Compound  Space group  Case  Theory  Result  experiment
LiPt  P-6m2  -  r2SCAN  D$_{calc}$ 12.34 g cm⁻³; cohesive energy per atom 4.27 eV/atom; D(E$_F$) 0.283 per eV per atom  -
zinc-blende boron phosphide  -  (001) biaxial strain, ε = +1.2%  LDA  computed minimum direct energy gap 3.189 eV  BP (F-43m): smallest direct gap 4.25 eV (film, photo- and electroreflectance)
tetragonal LuScRuCu  P4/nmm, #129  -  r2SCAN  D$_{calc}$ 8.96 g cm⁻³; cohesive energy per atom 5.07 eV/atom; D(E$_F$) 0.603 per eV per atom  -
stishovite (silica)  P4$_2$/mnm, #136  -  BKS (force field)  volume 7.6 Å3/atom  volume 7.79 Å³/atom (diffraction)